Simulation summary

* Co1 Fe3 Sc2 (P4332, #212): r2SCAN, quasi-harmonic to first order, at constant pressure, with the electrons' part, if any heat capacity at constant pressure at 300 K by r2SCAN 140.4 J/(mol K)
* Hf2TiWAl3 (P6mm): r2SCAN, quasi-harmonic to first order, at constant pressure, with the electrons' part, if any heat capacity at constant pressure at 300 K by r2SCAN 161.7 J/(mol K)
* Ba3 O8 V2 (R-3m, #166): r2SCAN+rVV10, quasi-harmonic to first order, at constant pressure, with the electrons' part, if any heat capacity at constant pressure at 300 K by r2SCAN 259 J/(mol K)
* thortveitite-type Y2Si2O7: r2SCAN, quasi-harmonic to first order, at constant pressure, with the electrons' part, if any heat capacity at constant pressure at 300 K by r2SCAN 188 J/(mol K)
* B20 CoSi: r2SCAN, quasi-harmonic to first order, at constant pressure, with the electrons' part, if any heat capacity at constant pressure at 300 K by r2SCAN 43.2 J/(mol K) [measured: heat capacity = 10.6 cal/(mol K) (293 K)]
* Ir3 Si2 (P-3m1, #164): r2SCAN, quasi-harmonic to first order, at constant pressure, with the electrons' part, if any heat capacity at constant pressure at 300 K by r2SCAN 113.0 J/(mol K)
* Al4 C4 Zr1 (P-3m1, #164): r2SCAN, quasi-harmonic to first order, at constant pressure, with the electrons' part, if any heat capacity at constant pressure at 300 K by r2SCAN 156.6 J/(mol K)
* Ti2NbAu2B4 (P-3): r2SCAN, quasi-harmonic to first order, at constant pressure, with the electrons' part, if any heat capacity at constant pressure at 300 K by r2SCAN 169.2 J/(mol K)
* Er4 Sb3 (I-43d, #220): r2SCAN+rVV10, quasi-harmonic to first order, at constant pressure, with the electrons' part, if any heat capacity at constant pressure at 300 K by r2SCAN 178.5 J/(mol K)
* Al6 Ca3 Mg1 O13 (R3m, #160): r2SCAN, quasi-harmonic to first order, at constant pressure, with the electrons' part, if any heat capacity at constant pressure at 300 K by r2SCAN 398 J/(mol K)
* Ti3SiN (Cmcm): r2SCAN, quasi-harmonic to first order, at constant pressure, with the electrons' part, if any heat capacity at constant pressure at 300 K by r2SCAN 103.0 J/(mol K)
* coesite (SiO2): r2SCAN, quasi-harmonic to first order, at constant pressure, with the electrons' part, if any heat capacity at constant pressure at 300 K by r2SCAN 44.1 J/(mol K) [measured: heat capacity = 45.43 J/(mol K) (coesite, 298 K)]
* Ba1 In1 O3 (Pm-3m, #221): r2SCAN, quasi-harmonic to first order, at constant pressure, with the electrons' part, if any heat capacity at constant pressure at 300 K by r2SCAN 116.0 J/(mol K)
* Th (Fm-3m, #225): r2SCAN, quasi-harmonic to first order, at constant pressure, with the electrons' part, if any heat capacity at constant pressure at 300 K by r2SCAN 25.9 J/(mol K) [measured: heat capacity = 27.3 J/(mol K) (298.15 K, evaluated compilation)]
* Hf3 Mg1 N1 (Cmcm, #63): r2SCAN, quasi-harmonic to first order, at constant pressure, with the electrons' part, if any heat capacity at constant pressure at 300 K by r2SCAN 113.5 J/(mol K)
* Ge1 Rh4 Zn3 (P4/mmm, #123): r2SCAN, quasi-harmonic to first order, at constant pressure, with the electrons' part, if any heat capacity at constant pressure at 300 K by r2SCAN 194.4 J/(mol K)
* olivine-type LiScSiO4: r2SCAN, quasi-harmonic to first order, at constant pressure, with the electrons' part, if any heat capacity at constant pressure at 300 K by r2SCAN 122.5 J/(mol K)
* Al3 O7 Sm1 Sr1 (Cmm2, #35): r2SCAN, quasi-harmonic to first order, at constant pressure, with the electrons' part, if any heat capacity at constant pressure at 300 K by r2SCAN 215 J/(mol K)
* calcite-type ScBO3: r2SCAN, quasi-harmonic to first order, at constant pressure, with the electrons' part, if any heat capacity at constant pressure at 300 K by r2SCAN 79.0 J/(mol K)
* RbK2Na9Bi4 (P4/mmm): r2SCAN+rVV10, quasi-harmonic to first order, at constant pressure, with the electrons' part, if any heat capacity at constant pressure at 300 K by r2SCAN 416 J/(mol K)
* As1 Ge1 W1 (C2/m, #12): r2SCAN, quasi-harmonic to first order, at constant pressure, with the electrons' part, if any heat capacity at constant pressure at 300 K by r2SCAN 70.5 J/(mol K)
* B2 Be19 C9 (P63mc, #186): r2SCAN, quasi-harmonic to first order, at constant pressure, with the electrons' part, if any heat capacity at constant pressure at 300 K by r2SCAN 396 J/(mol K)
* Ni1 S2 (Fd-3m, #227): r2SCAN+rVV10, quasi-harmonic to first order, at constant pressure, with the electrons' part, if any heat capacity at constant pressure at 300 K by r2SCAN 65.7 J/(mol K) [measured: Ni1 S2 (Pa-3): heat capacity = 70.6 J/(mol K) (298 K)]
* C1 Si3 (P-4m2, #115): r2SCAN, quasi-harmonic to first order, at constant pressure, with the electrons' part, if any heat capacity at constant pressure at 300 K by r2SCAN 71.6 J/(mol K)